With HSE06 hybrid DFT, we obtain for BiCsOSe (space group Cmc21) a calculated smallest valence-to-conduction band separation at the same k-point of 1.63 eV and a mass density of 5.84 g/cm3.
With EAM (force field), we obtain for β-cobalt aluminide (+0.75% biaxial strain in the (111) plane) a strain energy of 1.103 meV/atom and a ⟨σ_∥⟩ (tension positive) of 1.765 GPa.
Calculations on Ni2PdO4 (space group P4/mmm) with r²SCAN+U yield a net spin moment of 0.00 μB/atom.
Calculations on BiRb4O3I (space group P3m1) with r²SCANh yield a net spin moment of 0.00 μB/atom.
With a learned potential, which relaxed it where DFT didn't, we obtain for dithallium tritelluride (space group I4/mmm) a volume after relaxation with a machine-learning potential only of 32.40 Å^3/atom, a MLFF formation energy at the MLFF-optimized geometry of -0.088 eV atom⁻¹ and a MLIP hull distance at the MLIP-optimized geometry of 94 meV/atom.
Calculations on ordered Mg0.5Zn0.5O (space group R3m) with DFT-LDA yield an atomic volume of 11.6 Å^3/atom.
Experiment gives CsSnCl3 (cubic perovskite, Pm-3m) a band gap of 2.83 eV (powder, 300 K, UV-visible diffuse reflectance). With HSE06 hybrid DFT, we obtain for cesium tin trichloride (space group R3c) a calculated smallest valence-to-conduction band separation at the same k-point of 3.46 eV.
With r2SCAN meta-GGA, we obtain for Ir3NiSi2 (space group P-3m1) a largest local moment of 0.38 μB, a saturation magnetization of 0.08 T, an unsigned degree of spin polarisation at E_F of 14 % and an energy change from FM to the most stable non-FM ordering of 6 meV per magnetic atom.
With r²SCAN+rVV10, we obtain for Ru3NbC (space group Pm-3m) an atomic volume of 13.0 Å^3/atom.
Calculations on Ag4Mg5Gd (space group C2/m) with r2SCAN meta-GGA yield an enthalpy of formation of -0.16 eV atom⁻¹.
Calculations on vanadium monoxide (space group R-3m) with r²SCAN+U yield a saturation magnetization of 0.00 T.
Calculations on a 2D slab of tin(IV) sulfide (two layers, turned 180°, S over S) with revPBE+D3 yield an interlayer binding energy of the bilayer of 0.198 J m⁻².
Calculations on Cd_Ga in ordered LiGa0.5Al0.5O2 (space group C2/m) (1 in 4) with GGA-PBEsol yield a cell parameter a of 9.738 Å, a b-axis length of 2.889 Å, a lattice parameter c of 5.045 Å, a ⟨d⟩ from the doped site to its 6 NNs of 2.167 Å and a ΔV/V (per-atom volumes) of 3.256 %.
With HSE06 hybrid DFT, we obtain for ThCaF6 (space group P321) a calculated band-gap energy of 7.82 eV.
With r²SCAN+rVV10, we obtain for SnLiF3 (space group R3m) a calculated smallest valence-to-conduction band separation at the same k-point of 4.34 eV.
With DFT-LDA, we obtain for a neutral Sb-on-Ga antisite in GaAl2Sb3 (space group P3m1) (24-atom cell, from the pure elements) (remark: doubtful: it includes the strain energy of another functional's geometry) an E_f of 1.45 eV.